Task: estimate the PBEsol0 result for cubic nickel germanate (Ni2GeO4) in Fd-3m (biaxial ε_∥ = +1%, (001) plane).
Answer: volume 9.8 Å³/atom

Q: What does PET-OMAD-S (machine-learned potential) give for tetragonal ordered CuIn0.5Ga0.5S2 in I-4?
A: The volume is 19.5 Å³/atom.

Task: estimate the PBEsol result for monoclinic Si6CSn2Ge3 in C2 (biaxial ε_∥ = -1.6%, (001) plane).
Answer: volume 20.0 Å³/atom

Q: What does r2SCAN give for tetragonal TiFeCoZn in P-4m2?
A: The volume is 12.7 Å³/atom.

Task: estimate the SCAN result for monoclinic Ga2Si2O7 in C2/m.
Answer: volume 10.3 Å³/atom

Task: estimate the Stillinger-Weber (force field) result for 10H-zinc(II) sulfide in P63mc.
Answer: volume 19.8 Å³/atom
As measured, ZnS (P63mc) has a volume of 19.76 Å³/atom (10-layer polytype, diffraction).

Task: estimate the PBEsol result for tetragonal beryllium telluride (BeTe) in P42/mnm.
Answer: volume 23.1 Å³/atom

Task: estimate the MACE-MPA-0+D3(BJ) (machine-learned potential) result for tetragonal lanthanum arsenate (LaAsO4) in I41/amd.
Answer: volume 15.1 Å³/atom

Q: What does Hartree-Fock give for rhombohedral ordered Cd0.4Mg0.4Zn0.2Se in R3m?
A: The volume is 28.5 Å³/atom.

Task: estimate the LAK result for cubic ScZr3O in Pm-3m.
Answer: volume 19.8 Å³/atom

Task: estimate the r2SCAN result for rhombohedral CaMg2TeO6 in R3.
Answer: volume 11.7 Å³/atom

Q: What does r2SCAN give for Ga2BN2As in Imm2?
A: The volume is 12.2 Å³/atom.

Task: estimate the r2SCAN result for a random alloy of Nb1.167V3.833Se4 in I4/m.
Answer: volume 18.6 Å³/atom

Q: What does r²SCAN+rVV10 give for cubic TiNiCo4 in F-43m (remark: doubtful)?
A: The volume is 11.7 Å³/atom.

Task: estimate the r2SCAN result for triclinic FeCo5 in P-1.
Answer: volume 11.1 Å³/atom

Q: What does r²SCAN+U give for Mn3Ta6O11 in P-3m1?
A: The volume is 12.2 Å³/atom.